Simulation summary

Cs2Te2O5 [Pbca, no. 61] by r2SCAN -> electron occupation of the 5p subshell per cesium atom 6.0, Cs 5p-band center vs. VBM (occupied states) -6.78 eV, electron occupation of the 5s subshell per tellurium atom 1.3, Te 5s-band center vs. VBM (occupied states) -8.18 eV, electron occupation of the 5p subshell per tellurium atom 2.0, Te 5p-band center vs. VBM (occupied states) -4.01 eV
NaLuRuH6 [F-43m, no. 216] by PBEsol -> Poisson's ratio (Hill) 0.217, longitudinal sound velocity vl (polycrystalline) 4.778 km s⁻¹, shear sound speed (polycrystalline) 2.871 km s⁻¹, elastic-constant Debye temperature TD 456.5 K
(SF3)(BF4) [R3, no. 146] by HSE06+D3 -> net magnetic moment μ 0.00 μ_B/atom
CrMnNi14 [P4/mmm, no. 123] by r2SCAN -> principal EFG component Vzz at the Cr site -0.60 ×10²¹ V/m², Cr quadrupolar asymmetry parameter ηQ 0.00, abs(CQ) for Cr 2.19 MHz, highest NQR transition frequency for Cr 1.10 MHz, principal EFG component Vzz at the Mn site -0.44 ×10²¹ V/m², Mn quadrupolar asymmetry parameter ηQ 0.00
non-crystalline Si0.36C0.4N0.24 (mass density 2.122 g cm⁻³) by r2SCAN+rVV10 (remark: a learned potential made the glass; this method failed its lab check; its conductivities tend to be low) -> thermal conductivity (Allen-Feldman, 100 K) 0.394 W m⁻¹ K⁻¹, thermal conductivity (Allen-Feldman, 150 K) 0.604 W m⁻¹ K⁻¹, thermal conductivity (Allen-Feldman, 200 K) 0.751 W m⁻¹ K⁻¹, thermal conductivity (Allen-Feldman, 250 K) 0.853 W m⁻¹ K⁻¹, thermal conductivity (Allen-Feldman, 400 K) 1.01 W m⁻¹ K⁻¹, thermal conductivity (Allen-Feldman, 500 K) 1.06 W m⁻¹ K⁻¹
Ni4CuAl5 [P4/mmm, no. 123] by r2SCAN -> compression modulus 168 GPa
Na2CrF4 [P2_1/c, no. 14] by r2SCAN+U -> u_rms(Na) along a at 298 K 0.121 Å, RMS atomic displacement (Na, b axis, 298 K) 0.139 Å, root-mean-square displacement of sodium along the c axis at 298 K 0.110 Å, u_rms(Cr) along a at 298 K 0.093 Å, RMS atomic displacement (Cr, b axis, 298 K) 0.097 Å, root-mean-square displacement of chromium along the c axis at 298 K 0.102 Å
Cs2RbAgBr5 [Cmc2_1, no. 36] by r2SCAN+rVV10 -> density of states at the Fermi level 0.25 per eV per atom
NbZnGa [Amm2] by r2SCAN -> absorption cross section per particle volume (C_abs/V) for a small sphere immersed in water, 400 to 700 nm 12 μm²/μm³, absorption cross section per particle volume (C_abs/V) for a small sphere immersed in water, 700 to 1350 nm 4.3 μm²/μm³
Sb4S2SeTe3 [P1], Cl substituting for Se, 1 in 4 by MACE-MPA-0+D3(BJ) (machine-learned potential) -> ΔE_sub -0.56 eV
non-crystalline Hf0.48La0.29Al0.23O1.74 by r2SCAN (remark: a learned potential made the glass) -> static dielectric constant 18.420
SiO2 [I-43m] by r2SCAN -> frequency of the highest phonon mode 1232 cm⁻¹, highest zone-center longitudinal optical phonon frequency 1230 cm⁻¹, mean phonon frequency 566 cm⁻¹, Debye temperature from the mean phonon frequency 1086 K, max. phononic bandgap width 237 cm⁻¹, vibrational energy at 0 K 105.3 meV per atom [measured: SiO2 (amorphous): Debye temperature 494 K (from elastic constants, Spectrosil fused silica, sound velocities)]
MoRh2Pt [Amm2] by r2SCAN -> density of states at the Fermi level 0.87 per eV per atom
LaAu2As2 [Cmcm, no. 63] by r2SCAN -> density of states at the Fermi level with spin-orbit coupling 0.34 per eV per atom
Cu2CdGeTe4 [I-42m, no. 121], O_i center by r2SCAN+rVV10, against HSE06's band edges -> acceptor ionization energy ΔEA from the valence band edge 0.29 eV, deepest defect transition level, from the nearer of the VBM and CBM 0.29 eV
IrCl6F2 [P2_1/c, no. 14] by HSE06 -> calculated minimum vertical gap between the valence and conduction bands 1.72 eV
CaLaAl3O7 [P2_1, no. 4] by PBEsol ΔSCF, scaled to measurement -> estimated energy of the first Ce³⁺ 4f–5d absorption band 3.31 eV
Hg2AsF6 [C2/m, no. 12] by r2SCAN+rVV10 -> solar energy absorption of an opaque layer 64 %, hyperbolic spectral bandwidth Δ(ħω) 3.07 eV, avg. Im ε_inter for λ from 800 to 2500 nm 0.00
YGaAlN3 [P6_3mc, no. 186] by r2SCAN -> electron effective mass m* 0.24 m_e
MgRhSn2 [Cmcm] by r2SCAN -> ωp 4.38 eV, root mean square (RMS) electron velocity on the Fermi surface 6.83 ×10⁵ m/s, ρ0λ product 18.8 ×10⁻¹⁶ Ω m², smallest principal plasma frequency 3.65 eV, largest principal value of ωp 5.05 eV, electrical resistivity times electron mean free path (ρ·λ) for transport along the best axis 14.2 ×10⁻¹⁶ Ω m²
CdB2GeO6 [R-3, no. 148] by HSE06 -> calculated Eg (direct) 5.813 eV
NpCl4F [I4/m] by HSE06 -> calculated energy gap 2.75 eV
Cu2Mg7O9 [P-1, no. 2] by r2SCAN -> u_rms(O) along a at 298 K 0.069 Å, RMS atomic displacement (O, b axis, 298 K) 0.068 Å, root-mean-square displacement of oxygen along the c axis at 298 K 0.065 Å
Cs3Bi2Br9 perovskite, hole carriers by HSE06+SOC -> S at carrier concentration 1e+18 cm⁻³ and T = 900 K 677 uV/K, S at carrier concentration 1e+19 cm⁻³ and T = 900 K 478 uV/K, S at carrier concentration 1e+20 cm⁻³ and T = 900 K 279 uV/K, S at carrier concentration 1e+21 cm⁻³ and T = 900 K 75 uV/K
Fm-3m Co(110) on F-43m ScNiSb(110) by r2SCAN+rVV10 with HSE06 band edges (remark: this method failed a lab check: a barrier's change between two metals on one substrate) -> Schottky barrier height for electrons 0.25 eV, Schottky barrier height for holes 0.11 eV
Rh2PdSi3 [Pnma, no. 62] by r2SCAN -> enthalpy of formation -0.77 eV per atom
ScTe2 [Cmcm, no. 63] by r2SCAN+rVV10 -> enthalpy of formation -1.14 eV per atom
Ba2CoAuN [P4/mmm, no. 123], at 1.5 GPa by PET-OMat-S (machine-learned potential) -> lowest zone-center optical phonon frequency (negative if imaginary) 41.92 cm⁻¹
Ti2NbN3 [Immm, no. 71] by HSE06 -> lowest zone-center optical phonon frequency (negative if imaginary) -63.55 cm⁻¹
NaGdS2 [R-3m] by PBEsol ΔSCF, scaled to measurement -> estimated energy of the first Ce³⁺ 4f–5d absorption band 2.58 eV
AuZn [P-6m2, no. 187], on the lattice of AuAl by r2SCAN (remark: without LO-TO splitting) -> highest Γ-point phonon frequency 150 cm⁻¹
NaRhS2 [R-3m, no. 166] by HISS -> calculated energy gap 2.79 eV